Task: estimate the hybrid DFT (HSE06) result for K2Pd(SCN)4 (P21/c).
Answer: theoretical smallest direct gap 2.91 eV and theoretical energy gap including spin-orbit interaction 2.86 eV

When SbI3 (R-3) is measured, the band gap is 2.3 eV.
Task: estimate the HSEsol result for trigonal antimony triiodide.
Answer: theoretical smallest direct gap 2.65 eV

Task: estimate the hybrid DFT (HSE06) result for RbC2AsO6 (C2/c).
Answer: theoretical smallest direct gap 6.31 eV and theoretical energy gap including spin-orbit interaction 6.19 eV

Q: What does hybrid DFT (HSE06) give for BaGa2Te4 (I422)?
A: The theoretical smallest direct gap is 1.54 eV.

Q: What does DFT (r2SCAN) give for SrCd3O4 (Cmmm)?
A: The theoretical smallest direct gap is 0.66 eV.

Task: estimate the r2SCAN+rVV10 result for C7H12O4 (C2).
Answer: theoretical smallest direct gap 4.58 eV

Q: What does hybrid DFT (HSE06) give for Sr4BiSbO (Cmcm)?
A: The theoretical smallest direct gap is 1.64 eV, the theoretical energy gap including spin-orbit interaction is 1.06 eV and the theoretical minimum direct band gap with spin-orbit coupling is 1.24 eV.

Q: What does hybrid DFT (HSE06) give for Ca11InP9 (Iba2)?
A: The theoretical smallest direct gap is 2.26 eV and the theoretical energy gap including spin-orbit interaction is 2.10 eV.

Task: estimate the hybrid DFT (HSE06) result for NaZnSbSe4 (I-4).
Answer: theoretical smallest direct gap 2.41 eV

Task: estimate the hybrid DFT (HSE06) result for K3MnCr2Se6 (C2/m).
Answer: theoretical smallest direct gap 0.35 eV

Experiment gives V4O7 (P-1) a band gap of 0.15 eV.
Q: What does HSEsol give for Magnéli phase tetravanadium heptoxide?
A: The theoretical smallest direct gap is 1.47 eV, the crystal density is 4.87 g/cm³ and the formation energy with respect to competing phases is 12 meV per atom.

Q: What does hybrid DFT (HSE06) give for CuZn2AlS4 (I-42m)?
A: The theoretical smallest direct gap is 3.09 eV and the theoretical energy gap including spin-orbit interaction is 3.08 eV.

In the lab, Cu2SiTe3 (cubic) shows a density of 5.47 g/cm³ (possibly tetragonal).
Q: What does hybrid DFT (HSE06) give for Cu2SiTe3 (Pnnm)?
A: The theoretical smallest direct gap is 1.50 eV, the crystal density is 5.41 g/cm³ and the formation energy with respect to competing phases is 39 meV per atom.

Task: estimate the r2SCAN+rVV10 result for C17H14S (P-1).
Answer: theoretical smallest direct gap 3.47 eV

Task: estimate the hybrid DFT (HSE06) result for C14H14B2N2O12Pt (P-1).
Answer: theoretical smallest direct gap 3.08 eV, theoretical energy gap including spin-orbit interaction 2.82 eV and theoretical minimum direct band gap with spin-orbit coupling 2.82 eV

Task: estimate the hybrid DFT (HSE06) result for ZnVSi2O6 (C2/c).
Answer: theoretical smallest direct gap 2.57 eV

Task: estimate the hybrid DFT (HSE06) result for Ba3Mn2As2Te2 (I4/mmm).
Answer: theoretical smallest direct gap 1.39 eV and theoretical energy gap including spin-orbit interaction 1.21 eV

Q: What does hybrid DFT (HSE06) give for Tl3Mn2CrF9 (C2/m)?
A: The theoretical smallest direct gap is 2.60 eV and the theoretical energy gap including spin-orbit interaction is 2.38 eV.

Task: estimate the hybrid DFT (HSE06) result for NaMgBO3 (C2/c).
Answer: theoretical smallest direct gap 5.66 eV

Task: estimate the hybrid DFT (HSE06) result for Li2AgBr2Cl (Cmc21).
Answer: theoretical smallest direct gap 4.61 eV and theoretical energy gap including spin-orbit interaction 4.57 eV

Q: What does hybrid DFT (HSE06) give for C4H10Co2Cs2O12P4 (P21/c)?
A: The theoretical smallest direct gap is 5.34 eV.

Task: estimate the hybrid DFT (HSE06) result for Ca3Al2Si2Te2 (R-3m).
Answer: theoretical smallest direct gap 0.70 eV, crystal density 3.48 g/cm³ and formation energy with respect to competing phases 35 meV per atom

Task: estimate the hybrid DFT (HSE06) result for C16H28CoN2O8 (P-1).
Answer: theoretical smallest direct gap 4.86 eV

Q: What does hybrid DFT (HSE06) give for HgGa2Se2 (R-3m)?
A: The theoretical smallest direct gap is 1.70 eV and the theoretical energy gap including spin-orbit interaction is 1.66 eV.

Q: What does hybrid DFT (HSE06) give for RbSbOF4 (P21/m)?
A: The theoretical smallest direct gap is 5.71 eV and the theoretical energy gap including spin-orbit interaction is 5.69 eV.

Task: estimate the hybrid DFT (HSE06) result for Rb2CaZrO4 (Pbcm).
Answer: theoretical smallest direct gap 5.44 eV

Task: estimate the GW (G₀W₀@r2SCAN) result for Sr3SiO5 (I4/mcm).
Answer: theoretical smallest direct gap 6.52 eV, Z_VBM 0.78, QP renormalization factor Z_CBM 0.86, theoretical energy gap including spin-orbit interaction 6.50 eV and theoretical minimum direct band gap with spin-orbit coupling 6.52 eV

Task: estimate the hybrid DFT (HSE06) result for ordered In0.5Al1.5O3 (Pna21).
Answer: theoretical smallest direct gap 5.18 eV

Task: estimate the hybrid DFT (HSE06) result for Ca2EuP2 (P-3m1).
Answer: theoretical smallest direct gap 1.50 eV

Experiment gives Sr3SbN (Pm-3m) an optical gap of 1.15 eV (at an unstated temperature, by diffuse reflectance, on a powder).
Q: What does hybrid DFT (HSE06) give for antiperovskite Sr3SbN?
A: The theoretical smallest direct gap is 0.95 eV, the theoretical energy gap including spin-orbit interaction is 0.86 eV and the theoretical minimum direct band gap with spin-orbit coupling is 0.86 eV.

Task: estimate the hybrid DFT (HSE06) result for barium chromate(V) (Cc).
Answer: theoretical smallest direct gap 2.30 eV

Q: What does hybrid DFT (HSE06) give for Sn12Ge4Si (Fd-3m)?
A: The theoretical smallest direct gap is 0.68 eV and the theoretical energy gap including spin-orbit interaction is 0.68 eV.